Q: What does r2SCAN+rVV10 shifted to the HSE06 gap give for Rb3GeCl7 (P4/mbm, tetragonal)?
A: The zero-frequency electronic refractive index is 1.71, the clamped-ion dielectric permittivity ε(∞) is 2.93, the 589 nm refractive index is 1.74, the long-wavelength refractive-index anisotropy is 0.003, the birefringence (λ = 589 nm) is 0.003 and the Abbe number Vd is 31.

Q: What does r2SCAN shifted to the HSE06 gap give for TlMgPuO6 (thallium magnesium plutonium oxide) (P4_2nm, tetragonal)?
A: The zero-frequency electronic refractive index is 2.38, the clamped-ion dielectric permittivity ε(∞) is 5.68, the 589 nm refractive index is 2.59, the long-wavelength refractive-index anisotropy is 0.080, the birefringence (λ = 589 nm) is 0.074 and the photon energy at which the direct absorption coefficient reaches 1 μm⁻¹ is 2.48 eV.

Q: What does r2SCAN+rVV10 shifted to the HSE06 gap give for C6H4Br2 (P2_1/c, monoclinic)?
A: The zero-frequency electronic refractive index is 1.85, the clamped-ion dielectric permittivity ε(∞) is 3.43, the 589 nm refractive index is 1.90, the long-wavelength refractive-index anisotropy is 0.335, the birefringence (λ = 589 nm) is 0.371 and the Abbe number Vd is 24.

Q: What does r2SCAN+rVV10 shifted to the HSE06 gap give for CsLiPaSe3 (Cmcm)?
A: The zero-frequency electronic refractive index is 2.16, the clamped-ion dielectric permittivity ε(∞) is 4.68, the 589 nm refractive index is 2.26, the long-wavelength refractive-index anisotropy is 0.156, the birefringence (λ = 589 nm) is 0.192 and the photon energy at which the direct absorption coefficient reaches 1 μm⁻¹ is 2.65 eV.

Q: What does r2SCAN+U+rVV10 shifted to the HSE06 gap give for Al2CrCl8 (Pca21)?
A: The zero-frequency electronic refractive index is 1.67, the clamped-ion dielectric permittivity ε(∞) is 2.77, the 589 nm refractive index is 1.68, the long-wavelength refractive-index anisotropy is 0.027, the birefringence (λ = 589 nm) is 0.029 and the Abbe number Vd is 51.

Q: What does r2SCAN+U shifted to the HSE06 gap give for KNaCoO3 (potassium sodium cobalt oxide) (C2/c, monoclinic)?
A: The zero-frequency electronic refractive index is 2.08, the clamped-ion dielectric permittivity ε(∞) is 4.34, the 589 nm refractive index is 2.34, the long-wavelength refractive-index anisotropy is 0.403, the birefringence (λ = 589 nm) is 0.487 and the photon energy at which the direct absorption coefficient reaches 1 μm⁻¹ is 2.35 eV.

Q: What does r2SCAN shifted to the HSE06 gap give for YbF3 (ytterbium fluoride) (Pnma, orthorhombic)?
A: The zero-frequency electronic refractive index is 1.52, the clamped-ion dielectric permittivity ε(∞) is 2.31, the 589 nm refractive index is 1.53, the long-wavelength refractive-index anisotropy is 0.038, the birefringence (λ = 589 nm) is 0.039 and the Abbe number Vd is 140.
As measured, it has a refractive index of 1.48 (at 2200 nm) and an electronic permittivity of 2.397 (along c, 295 K, polarized infrared reflectance).

Q: What does r2SCAN+rVV10 shifted to the HSE06 gap give for Au3InTiTe4 (gold indium titanium telluride) (P-43m, cubic)?
A: The zero-frequency electronic refractive index is 3.49, the clamped-ion dielectric permittivity ε(∞) is 12.1, the 589 nm refractive index is 5.18, the photon energy at which the direct absorption coefficient reaches 1 μm⁻¹ is 1.77 eV, the calculated absorption onset energy minus bandgap is 0.15 eV and the photon energy at which the direct absorption coefficient reaches 10 μm⁻¹ is 1.82 eV.

Task: estimate the r2SCAN+rVV10 shifted to the HSE06 gap result for Cs2(O2)Br (C2/m, monoclinic).
Answer: zero-frequency electronic refractive index 1.57, clamped-ion dielectric permittivity ε(∞) 2.48, 589 nm refractive index 1.59, long-wavelength refractive-index anisotropy 0.078, birefringence (λ = 589 nm) 0.083 and photon energy at which the direct absorption coefficient reaches 1 μm⁻¹ 4.25 eV

Task: estimate the r2SCAN shifted to the HSE06 gap with spin–orbit coupling result for Pb2SnCl6 (lead tin chloride) (P4_2/mnm, tetragonal).
Answer: zero-frequency electronic refractive index 2.08, clamped-ion dielectric permittivity ε(∞) 4.33, 589 nm refractive index 2.21, long-wavelength refractive-index anisotropy 0.002, birefringence (λ = 589 nm) 0.039 and photon energy at which the direct absorption coefficient reaches 1 μm⁻¹ 2.92 eV

Task: estimate the r2SCAN+rVV10 shifted to the HSE06 gap result for C26H26BrN3O3 (P1, triclinic).
Answer: zero-frequency electronic refractive index 1.76, clamped-ion dielectric permittivity ε(∞) 3.09, 589 nm refractive index 1.82, long-wavelength refractive-index anisotropy 0.330, birefringence (λ = 589 nm) 0.411 and Abbe number Vd 14

Task: estimate the r2SCAN shifted to the HSE06 gap result for LaBO3 (Pnma).
Answer: zero-frequency electronic refractive index 1.83, clamped-ion dielectric permittivity ε(∞) 3.35, 589 nm refractive index 1.85, long-wavelength refractive-index anisotropy 0.070, birefringence (λ = 589 nm) 0.074 and Abbe number Vd 57
Experimentally, it has a refractive index of 1.8 (at 589 nm, least principal value).